Compound  Space group  System  measured  Method  Remark  Result
NiZn3  #139  -  -  DFT (r2SCAN)  -  field gradient Vzz (Ni) -0.01 ×10²¹ V/m²
Cr3Se8  R-3  -  -  DFT (r2SCAN)  -  volume 21 Å³ per atom
B2 TiAu  -  at 2.5 GPa  -  PBEsol+DMFT  -  largest lasting moment of a d shell in the paramagnet 0.593 μB; largest instantaneous moment of a d shell 1.745 μB; mass enhancement of the quasiparticles 1.510
HfWO4  #2  -  -  r²SCAN+U  -  bulk modulus 112 GPa
ordered ZrTeS0.25Se0.75  #8  -  -  TM  -  calculated band gap 0.0 eV
amorphous In2O3  -  Cl interstitial, mean over sites  -  hybrid DFT (HSE06)  this method missed its lab check; a learned potential made the glass; only 1 of 5 sites gave a value  vertical level above valence band (charge -1 to 0) 0.08 eV; vertical level below conduction band (charge -1 to 0) 2.13 eV
Cu2HgPbS4  #121  at 3 GPa  -  DFT (PBEsol)  -  volume 21 Å³ per atom
C5H11NO5S  #2  -  -  r²SCAN+rVV10 shifted to the HSE06 gap  -  refractive index at long wavelengths 1.58; electronic permittivity 2.51; refractive index at 589 nm 1.59; birefringence at long wavelengths 0.055; birefringence at 589 nm 0.056; Abbe number 78
wurtzite GaSb  P63mc  (10-10) surface, ending in GaSb over GaSb  -  r²SCAN+rVV10  -  calculated gap at face 0.42 eV
CrNbSe4  #187  -  -  r²SCAN+rVV10  -  density 5.91 g/cm³
Ca3Pa2MgAs6  C2/m  -  -  r²SCAN+rVV10  -  electrons per atom (filled shells, Pa 6d) 3.0; electrons per atom (filled shells, Pa 5f) 1.6; band centre from the valence band top (filled shells, Pa 5f) -0.63 eV; electrons per atom (filled shells, As 4s) 1.6; band centre from the valence band top (filled shells, As 4s) -9.39 eV; electrons per atom (filled shells, As 4p) 4.1
ordered Sn0.75Ge0.25Se  #6  -  -  r²SCAN+rVV10  -  density 5.85 g/cm³; energy above competing phases 14 meV/atom; cohesive energy 3.54 eV/atom
HfTi2Nb3  #2  -  -  DFT (r2SCAN)  -  states at the Fermi level 1.34 per eV per atom
MgNb2O6  #60  at 600 K  -  DFT (r2SCAN)  -  frequency below which heat is carried (50%) 76 cm-1; frequency below which heat is carried (90%) 258 cm-1
SrCaMgSbAs  #36  Sb monovacancy  -  r²SCAN+rVV10 with HSE06 band edges  -  emission width at 300 K (electron capture at charge +2) 0.31 eV
ScAlCO  P63mc  -  -  AFQMC on cohesion (against r²SCAN)  -  correction by AFQMC to the cohesive energy -0.07 eV per atom
Sr2Cu2In  #65  -  -  DFT (r2SCAN)  -  quadrupole coupling size (Cu) 27.3 MHz; highest NQR line (Cu) 13.8 MHz; field gradient Vzz (In) -7.99 ×10²¹ V/m²; field gradient's asymmetry (In) 0.08; quadrupole coupling size (In) 149 MHz; highest NQR line (In) 24.8 MHz
Rb2MgIBr3  #71  -  -  GW (G0W0 from HSE06)  -  calculated band gap 6.0 eV
YRu2GeP  #107  -  -  DFT (r2SCAN)  -  unscreened plasma energy of free electrons 4.68 eV; least unscreened plasma energy over polarisations 3.94 eV; lowest plasmon 19.67 eV; sunlight absorbed by an opaque piece 50 %; daylight through a 10 nm film 30 %; width of hyperbolic range 0.00 eV
Mg5Ga2  #72  -  -  DFT (r2SCAN)  -  superconducting temperature at other mu star (0.10) 0.62 K; superconducting temperature at other mu star (0.16) 0.00 K
RhTeCl  #12  -  -  r²SCAN+rVV10  -  mean Bader charge (Rh) 0.18 e; mean Bader charge (Te) 0.35 e; mean Bader charge (Cl) -0.53 e
ZrCo4Zn8  I4/mmm  -  -  DFT (r2SCAN)  -  states at the Fermi level per eV per atom of its element (Zr 4d) 1.49; states at the Fermi level per eV per atom of its element (Co 3d) 0.65; states at the Fermi level per eV per atom of its element (Zn 3d) 0.013
Sc0.5Mg0.5Pd3  Pm-3m  random alloy  -  DFT (r2SCAN)  -  mixing energy -1.2 meV/atom; interaction parameter -0.020 eV per shared site; density 9.51 g/cm³; volume above Vegard's law 0.1 %
K3AlP2  #2  Al-on-P antisite, site 2i at 0.5 0.83 0.32, in the growth that favours it most  -  r²SCAN+rVV10 with HSE06 band edges  -  formation energy with Fermi level at valence band top (charge +1) 1.71 eV; formation energy with Fermi level at valence band top (charge 0) 1.79 eV; formation energy with Fermi level at valence band top (charge -1) 2.60 eV; formation energy with Fermi level at valence band top (charge -2) 4.38 eV
CsCl-type MgRh  -  -  volume = 14.88 Å³/atom (diffraction)  DFT (r2SCAN)  -  volume 15 Å³ per atom
Cd4MnSe2Te3  #44  -  -  DFT (r2SCAN)  not the ground state  lowest optical phonon at the zone centre (negative if imaginary) 29.56 cm⁻¹
SrNiO2  #63  -  volume = 14.34 Å³/atom (diffraction)  DFT (PBEsol)  -  volume 13 Å³ per atom
Ag4Br5Cl2  P-1  -  -  r²SCAN+rVV10  -  mean Bader basin volume (Ag) 19.0 Å³; mean Bader basin volume (Br) 34.6 Å³; mean Bader basin volume (Cl) 22.6 Å³
C6H10BaNiO11  #9  -  -  r²SCAN+U+rVV10  -  mean spins with what they induce (Ni) 2 μB
C17H20N2  #4  -  -  r²SCAN+rVV10  -  calculated least direct gap 2.80 eV
C12H9AuCl3N3  #2  -  -  r²SCAN+rVV10  -  energy above hull 302 meV/atom; cohesive energy 4.90 eV/atom; density 2.49 g/cm³; formation energy with spin-orbit coupling -0.060 eV/atom
Bi2MgO4  #12  -  -  DFT (r2SCAN)  -  electron Frohlich coupling 1.91; electron polaron binding 105 meV; electron polaron mass 0.70 m_e; hole Frohlich coupling 3.44; hole polaron binding 196 meV; hole polaron mass 3.7 m_e